At the r2SCAN level, dimagnesium diborate in P1̄ (remark: or more) shows a hole mass in the heaviest direction of 50 mₑ.
According to vdW-DF3-opt2, Cl₂OF₄ in C2 has a volume of 14.7 Å³/atom.
At the r2SCAN level, Mn₄NaO₈ in C2/m (element: Na) shows an energy above rivals once emptied of Na of 71 meV per atom.
According to r2SCAN, platinum digermanide in Pnnm has a volume of 17.7 Å³/atom. In experiments on it, the volume is 17.39 Å³/atom (diffraction).
At the r2SCAN level, CaOs2 in P63/mmc shows a net moment of 0.00 μB/atom.
At the r2SCAN level, In₃TlSr in I4mm shows a volume of 30.0 Å³/atom.
According to r2SCAN, V₂Co₂Cu₃O₁₀ in P3̄m1 has a volume of 17.2 Å³/atom.
At the HSE06@PBE level, HgMg2SeTe2 in I-4m2 shows a computed smallest direct gap of 1.440 eV.